Calculated properties

compound & symmetry & functional & remark & result & lab value \\
\hline
CsMn4AsTe3 & Cmcm & r2SCAN+rVV10 & - & maximum local moment m_max 4.04 μB; magnetization 0.00 T; lowest energy among non-FM spin configurations, referenced to FM -371 meV per magnetic atom & - \\
NbTeSe & P63mc & r2SCAN+D4 & the magnetic order is undecided & maximum local moment m_max 0.51 μB; magnetization 0.13 T; absolute spin polarisation at the Fermi level 60 %; lowest energy among non-FM spin configurations, referenced to FM 1 meV per magnetic atom & - \\
CsNi2Se2 & Cmmm & r2SCAN & - & maximum local moment m_max 0.95 μB; magnetization 0.00 T; absolute spin polarisation at the Fermi level 0.0 %; lowest energy among non-FM spin configurations, referenced to FM -19 meV per magnetic atom & - \\
Ag7V2O2Br9 & Immm & r2SCAN+U+rVV10 & - & maximum local moment m_max 1.64 μB; magnetization 0.00 T; absolute spin polarisation at the Fermi level 0.0 %; lowest energy among non-FM spin configurations, referenced to FM -8 meV per magnetic atom & - \\
Th3CoAl3Si2 & P-62m & r2SCAN & - & maximum local moment m_max 0.97 μB; magnetization 0.06 T; absolute spin polarisation at the Fermi level 14 %; lowest energy among non-FM spin configurations, referenced to FM 6 meV per magnetic atom & - \\
VMn2Ru4Sn & P4/mmm & r2SCAN & - & maximum local moment m_max 3.90 μB; magnetization 0.00 T; absolute spin polarisation at the Fermi level 0.0 %; lowest energy among non-FM spin configurations, referenced to FM -17 meV per magnetic atom & - \\
C15 PuNi2 & - & PBE & - & maximum local moment m_max 4.74 μB; magnetization 1.31 T; absolute spin polarisation at the Fermi level 83 %; lowest energy among non-FM spin configurations, referenced to FM 25 meV per magnetic atom & - \\
BaCu2O3 & Fddd & r2SCAN & - & maximum local moment m_max 0.56 μB; magnetization 0.00 T; lowest energy among non-FM spin configurations, referenced to FM -52.4 meV per magnetic atom & - \\
AgCrSe2 & Fd-3m & r2SCAN & - & maximum local moment m_max 3.06 μB; magnetization 0.44 T & AgCrSe2 (R3m): ordered moment = 2.7 μB (for Cr, neutron diffraction); AgCrSe2 (hexagonal delafossite-type, polar R3m): saturation moment per atom = 0.7 μB (single crystal, in a saturating field, pulsed-field magnetization) \\
MnCrO3(OH) & P21 & r2SCAN+U & - & maximum local moment m_max 2.56 μB; magnetization 0.00 T; lowest energy among non-FM spin configurations, referenced to FM -5.4 meV per magnetic atom & - \\
BaP & Fm-3m & r2SCAN & - & maximum local moment m_max 0.73 μB; magnetization 0.16 T; absolute spin polarisation at the Fermi level 96 %; lowest energy among non-FM spin configurations, referenced to FM 7.5 meV per magnetic atom & - \\
ZrTcCoZn & F-43m & r2SCAN & - & maximum local moment m_max 1.14 μB; magnetization 0.32 T; absolute spin polarisation at the Fermi level 62 %; lowest energy among non-FM spin configurations, referenced to FM 6 meV per magnetic atom & - \\